First-principles data

When SrCd2As2 (P-3m1) is calculated with r2SCAN+rVV10 and r2SCAN, the α$_{e}$ is 0.244, the polaronic binding energy of a conduction electron is 5.9 meV, the electron polaron effective mass is 0.075 m0, the hole–LO-phonon Fröhlich coupling α$_{h}$ is 0.472, the stabilisation energy of the hole polaron is 11 meV and the polaron-renormalised hole mass is 0.32 m0.

We ran r2SCAN+rVV10 on BaP$_{15}$ (P$\bar{1}$, No. 2) (at a temperature of 600 K) and found that its median mean free path of heat carriers is 14 nm, its median phonon group velocity (heat-carrying modes) is 2.6 km/s and its median lifetime of heat-carrying phonons is 5.8 ps.

We ran r2SCAN+rVV10 on Ba8Pt3S (R-3m) and found that its incompressibility is 16 GPa.

When Cd$_{2}$Hg$_{2}$Se$_{3}$Te (Pm, No. 6) (+1.5% (100) biaxial strain, out-of-plane dimension fixed) is calculated with PBEsol (remark: without LO-TO splitting), the maximum zone-center phonon frequency (no LO-TO splitting) is 177 1/cm.

We ran r2SCAN on TlSc$_{3}$B (Pm$\bar{3}$m, No. 221) and found that its wavenumber shift per unit pressure of the highest-lying mode is 6.3 cm-1/GPa, its Grüneisen parameter of the highest-frequency mode is 1.12, its minimum mode Grüneisen parameter γ$_{min}$ (ω ≥ 50 cm-1) is 0.3 and its B$_{0}$ is 82 GPa.

When CaMgAu4Sn2 (R-3m) is calculated with r2SCAN, the volume-normalised absorption cross-section of a small spherical particle in water over 400–700 nm is 16 μm²/μm³ and the volume-normalised absorption cross-section of a small spherical particle in water over 700–1350 nm is 3.4 μm²/μm³.

When PtPdCa$_{4}$ (C2/c, No. 15) is calculated with r2SCAN, the formation enthalpy is -0.62 eV/atom.

When alpha-quartz-type GaAsO$_{4}$ (P3$_{1}$21, No. 152) is calculated with r2SCAN, the ε(0) is 6.0.

When GeV$_{2}$O$_{4}$F$_{2}$ (Pnma, No. 62) is calculated with r2SCAN, the mean-field estimate of the ordering temperature is 193 K, the Weiss temperature θ$_{W}$ is -118 K and the fastest spin-wave speed is 16 km/s.

When a vacancy on the O sublattice complexed with interstitial H (V$_{O}$–H$_{i}$) in MgO is calculated with r2SCAN, the complex binding energy (V$_{O}$ (q = +2) + H$_{i}$ (q = +1) ⇌ (V$_{O}$–H$_{i}$) (q = +3), isolated defects minus complex) is -0.76 eV.

In experiments on SnS (alpha), the bulk modulus is 36.6 GPa. When SnS (P2$_{1}$2$_{1}$2$_{1}$, No. 19) is calculated with r2SCAN+rVV10, the incompressibility is 23 GPa.

As measured, unstrained V2O5 (Pmmn) has a highest zone-centre phonon of 992 cm⁻¹ (Raman spectroscopy). When V$_{2}$O$_{5}$ (P$\bar{1}$, No. 2) (+2% uniaxial deformation along [100]) is calculated with PET-OMat-S+D3(BJ) (machine-learned potential) (remark: without LO-TO splitting), the maximum zone-center phonon frequency (no LO-TO splitting) is 988 1/cm.

We ran HSE06 + SOC on Cd$_{4}$TeSe$_{3}$ (R3m, No. 160) and found that its intrinsic thermopower at 600 K with a scattering rate proportional to the density of states is -534 μV K⁻¹ and its intrinsic thermopower at 900 K with a scattering rate proportional to the density of states is -368 μV K⁻¹.

When V$_{2}$CoSe$_{4}$ (C2/m, No. 12) is calculated with r2SCAN, the electron band mass is 1.90 m0.

When ZnPS3 on WSi2N4 is calculated with r2SCAN+rVV10 with HSE06 band edges (remark: this method failed a lab check: barrier for holes), the valence band discontinuity ΔE$_{v}$ (positive if higher in the bottom layer) is 1.076 eV.

When IrRh$_{3}$ (P6$_{3}$/mmc, No. 194) is calculated with PBEsol, the average DOS within approximately ±0.4 eV of the Fermi level is 1.528 states/eV per atom.

When C2/m BaBiO3(111) on P-4m2 AlInAs2(112) [zincblende (110)] is calculated with r2SCAN+rVV10 with HSE06 band edges, the valence band discontinuity ΔE$_{v}$ (positive if higher in the film) is -0.53 eV and the conduction band discontinuity ΔE$_{c}$ (positive if higher in the film) is -1.34 eV.

When Zn$_{4}$Pd$_{3}$NiAs$_{4}$ (P$\bar{4}$3m, No. 215) is calculated with HSEsol, the volume per atom is 16.3 Å³/atom.

We ran HSE06 on AlGdEuO$_{4}$ (I4mm, No. 107) and found that its calculated energy band gap is 1.13 eV.

We ran r2SCAN+DMFT at 600 K with J = 0.4 eV and a fixed double counting on orthorhombic CoTe2 (Pnnm) (j: 0.4, double counting: fixed, bands: r2scan, kelvin: 600) and found that its magnetic-ion contribution to the states at the poorer edge of the DMFT gap (0 if there is no gap or a wide band sets it) is 0.00 %.

When Ga$_{4}$LaNaS$_{8}$ (Fddd, No. 70) is calculated with r2SCAN, the mean Bader effective charge Q$_{B}$ of Na is 0.89 e, the mean Bader effective charge Q$_{B}$ of La is 2.00 e, the mean Bader effective charge Q$_{B}$ of Ga is 1.32 e and the mean Bader effective charge Q$_{B}$ of S is -1.02 e.

We ran HISS on Sn$_{2}$Pd$_{4}$Ca$_{3}$ (010) (C2/m, No. 12) (9.0 Å thick film) (remark: doubtful: it includes the strain energy of another functional's geometry) and found that its E$_{surf}$ is 1.03 J/m2.

When AgCu$_{2}$Y$_{3}$ (P4/mmm, No. 123) is calculated with r2SCAN, the formation enthalpy is -0.25 eV/atom.

We ran HSE06 on AlIn$_{3}$GeSiAs$_{4}$ (Cm, No. 8) and found that its calculated E$_{g}$ (direct) is 1.06 eV.

When Sn$_{4}$Pt$_{3}$RhCa$_{2}$ (P$\bar{4}$m2, No. 115) is calculated with r2SCAN, the first-neighbor distance r(Pt–Sn) is 2.61 Å, the first-neighbor distance r(Rh–Sn) is 2.64 Å and the first-neighbor distance r(Ca–Sn) is 3.38 Å.

We ran r2SCAN on Ruddlesden-Popper TiSr$_{2}$O$_{4}$ (I4/mmm, No. 139) and found that its Fröhlich effective mass for holes is 1.8 m0 and its Fröhlich-model mass m* of conduction electrons is 0.94 m0.

We ran r2SCAN on Cr23C6-type Fe$_{23}$B$_{6}$ (Fm$\bar{3}$m, No. 225) and found that its formation enthalpy is -0.12 eV/atom.

When an Al-on-Be substitution (AlBe) in Be$_{2}$RbP$_{3}$O$_{10}$ (C2/c, No. 15) is calculated with HSE06, the ε(+/−) − E$_{v}$ is 5.37 eV and the E$_{c}$ − ε(+/−) is 2.23 eV.

When Co2TiIn (Fm-3m) is calculated with r2SCAN, the partial DOS of Co 3d states at E$_{F}$ per eV and Co atom is 0.28, the partial DOS of Ti 3d states at E$_{F}$ per eV and Ti atom is 0.36, the partial DOS of In 5s states at E$_{F}$ per eV and In atom is 0.008 and the partial DOS of In 5p states at E$_{F}$ per eV and In atom is 0.15.

When the (100) surface of Ni3B (Cmcm) (5.4 Å film) is calculated with r2SCAN, the E$_{surf}$ is 2.77 J/m2.

We ran r2SCAN on Ca6Pd5Ag (Cmmm) and found that its bandwidth of hyperbolic dispersion is 0.00 eV and its mean imaginary part of the interband dielectric function from 800 to 2500 nm is 39.

When InMnLiF$_{6}$ (P4$_{2}$nm, No. 102) is calculated with r2SCAN+U, the valence-band hole effective mass within the ab plane is 2.7 m0.